DFT results

Within optB86b-vdW, orthorhombic Sb(OH)2Br [Fmm2, #42] is found to have a calculated energy gap of 2.58 eV.
Within PBE+D3, a 2D sheet of trigonal ordered In0.5Ga0.5S [P-3m1, #164] (2 monolayers) is found to have a calculated minimum direct band gap of 1.617 eV.
Within PBEsol+DMFT at 600 K with a fixed double counting, cubic LiCo7 [Im-3m, #229] (double counting: fixed, kelvin: 600) is found to have a magnetic-ion share of the DMFT DOS at the gap edge where that share is smaller (0 if gapless or if a wide band sets the gap) of 0.0 % and an average long-lived magnetic moment of the Co atoms from DMFT of 1.1 μ_B.
Within PBEsol+DMFT at 600 K, paramagnetic, monoclinic sodium nickel oxide [P21/c, #14] (double counting: following, kelvin: 600) is found to have a paramagnetic DFT+DMFT gap of 0.0 eV, a maximum persistent local moment μ_loc (one Cartesian component, paramagnetic DMFT) of 1.0 μ_B and a maximum root-mean-square z component of the instantaneous local moment in DMFT of 1.38 μ_B.
Within PBE, tetragonal CsRuGe [P4/nmm, #129] is found to have a mean atomic volume of 39.3 Å³/atom.
Within r2SCAN+rVV10, Mo4O11Br2 [C2] is found to have a static ε_r of 11.3.
Within r²SCAN, tetragonal Th2Os2In [P4/mbm, #127] is found to have a ρ_calc of 13.68 g cm⁻³, a cohesive energy per atom of 6.38 eV per atom and an electronic density of states at the Fermi level N(E_F) of 0.70 per eV per atom.
tetragonal Mn2Ni2Al [I4/mmm, #139] was studied in r2SCAN+rVV10, where its formation energy per atom equals -0.39 eV per atom.
Within PBEsol, orthorhombic ordered TaW0.5Mo1.5P [Fmm2, #42] is found to have a mean atomic volume of 14.8 Å³/atom.
Within r2SCAN+D4, orthorhombic LaSbTe [Pnma, #62] is found to have a formation energy per atom of -1.50 eV per atom.
cubic LiCuSe [F-43m, #216] was studied in a learned potential, quasi-harmonic to first order, on a structure that the potential relaxed and DFT didn't, where its α_L (directional avg., 300 K, ML potential) equals 23.0 ×10⁻⁶ K⁻¹, its mean Grüneisen constant at 300 K using a machine-learned force field equals 1.75, its (∂P/∂T)_V at 300 K from a machine-learned interatomic potential equals 4.05 MPa/K, its linear thermal expansion coefficient along the a axis at 300 K from a machine-learning potential equals 23.0 ×10⁻⁶ K⁻¹, its α_b (300 K, MLIP) equals 23.0 ×10⁻⁶ K⁻¹ and its linear thermal expansion coefficient α_c at 300 K calculated with a machine learning interatomic potential equals 23.0 ×10⁻⁶ K⁻¹.
cubic boron nitride [F-43m, #216] was studied in PET-OMAD-S (machine-learned potential) (remark: without LO-TO splitting), where its maximum zone-center phonon frequency (no LO-TO splitting) equals 1026 cm^-1. Experiment gives BN (F-43m) a highest zone-centre phonon of 1056 cm⁻¹ (zinc blende (cubic), Raman scattering).
Al4SbPAs2 [Pm] (+1.5% uniaxial strain along [001]) was studied in GFN1-xTB (tight binding), where its softest optical mode frequency at q = 0 (negative if unstable) equals -32.65 cm^-1.
BaZn2N2 [P-3m1] was studied in r²SCAN, where its mean atomic volume equals 14.7 Å³/atom.
Within r²SCAN, rhombohedral Na4BaSb2 [R-3m, #166] is found to have a ρ_calc of 3.55 g cm⁻³, an E_hull (compound itself excluded from the hull) of 13 meV/atom and a cohesive energy per atom of 2.41 eV per atom.
Within MACE-MPA-0 (machine-learned potential), a neutral Hf vacancy (V_Hf) (next to 2 Hf, 10 Si and 2 Ta) in orthorhombic Hf3TaSi8 [C222, #21] (supercell size: 24 atoms, reference: pure elements) is found to have a formation energy E_f of 3.42 eV.